DyH5C4SN2O7 (P21/c, 80 atoms per cell, 293 K, diffraction) by measurement -> cell volume V 831.8 Å³
RbN3 (tetragonal F5_2, I4/mcm, 16 atoms per cell) by measurement -> cell volume V 299.9 Å³
Gd2Fe17 (Th2Zn17 type, R-3m, hexagonal axes, 57 atoms per cell) by measurement -> cell volume V 784.8 Å³
Na5Zr2MnF15 (Cmcm, 92 atoms per cell, 292 K, diffraction) by measurement -> cell volume V 1211 Å³
Ru (hexagonal, P63/mmc, 2 atoms per cell) by measurement -> cell volume V 27.22 Å³
H8PtC4S2I2 (P43212, Z = 4, 293 K, diffraction) by measurement -> cell volume V 990.2 Å³
CoC4N20H12Cl2 (P4nc, Z = 2, 153 K, diffraction) by measurement -> cell volume V 798.1 Å³
Ni3Ti (η (hexagonal), P63/mmc, 16 atoms per cell) by measurement -> cell volume V 187.6 Å³
Ca3SbN (Pm-3m, Z = 1, powder X-ray diffraction) by measurement -> cell volume V 114.4 Å³
FeSe (NiAs type, P63/mmc, 4 atoms per cell) by measurement -> cell volume V 68.65 Å³
Ba3Yb2TeO5 (P4/mmm, Z = 1, 180 K, diffraction) by measurement -> cell volume V 223.7 Å³
LaAgSb2 (tetragonal layered, P4/nmm, 8 atoms per cell, single crystal, 240 K, single-crystal X-ray diffraction) by measurement -> cell volume V 209.8 Å³
C5H11O7N13 (P-1, Z = 2, 160 K, diffraction) by measurement -> cell volume V 669.8 Å³
C11H8O4 (P-1, 46 atoms per cell, 173 K, diffraction) by measurement -> cell volume V 460.1 Å³
GaN (cubic, F-43m, Z = 4) by measurement -> cell volume V 91.12 Å³
AlSb (cF8, F-43m, 8 atoms per cell) by measurement -> cell volume V 225.9 Å³
FeSn2 (C16, I4/mcm, Z = 4) by measurement -> cell volume V 227.9 Å³
YSiAu (P63mc, 6 atoms per cell, diffraction) by measurement -> cell volume V 120.2 Å³
NaSmP2S6 (P21/c, Z = 4, diffraction) by measurement -> cell volume V 871.9 Å³
La (γ, bcc, W type, Im-3m, 2 atoms per cell, phase stable above 1141 K) by measurement -> cell volume V 77.58 Å³
BaFe12O19 (magnetoplumbite, P63/mmc, Z = 2) by measurement -> cell volume V 697 Å³
C12H12CrO6 (R3, hexagonal axes, Z = 3, 293 K, diffraction) by measurement -> cell volume V 957.6 Å³
Na5H13C4P2O16 (C2/c, 160 atoms per cell, diffraction) by measurement -> cell volume V 1617 Å³
Ag2Te (α, cubic, Fm-3m, Z = 4, high-temperature modification) by measurement -> cell volume V 283.9 Å³
Ti2N (P42/mnm, 6 atoms per cell, diffraction) by measurement -> cell volume V 74.2 Å³
PtP2 (C2, Pa-3, 12 atoms per cell, powder, X-ray diffraction) by measurement -> cell volume V 184.6 Å³
VCo3 (Pm-3m, 4 atoms per cell, polycrystal, X-ray diffraction) by measurement -> cell volume V 45.27 Å³
C7H8BrCuNO (P-1, Z = 2, 150 K, diffraction) by measurement -> cell volume V 405.2 Å³
PdS (P42/m, 16 atoms per cell, diffraction) by measurement -> cell volume V 273.2 Å³
CeCdNi4 (F-43m, Z = 4, diffraction) by measurement -> cell volume V 353.2 Å³
C10H10Cl2N2Pd (P-1, 25 atoms per cell, 150 K, diffraction) by measurement -> cell volume V 285 Å³
Pu2C3 (cubic I-43d, I-43d, Z = 8, single phase, x-ray diffraction) by measurement -> cell volume V 536.5 Å³